For Bi, the first ionization potential is 703 kJ/mol.

The measured first ionization potential of Cm is 578 kJ/mol.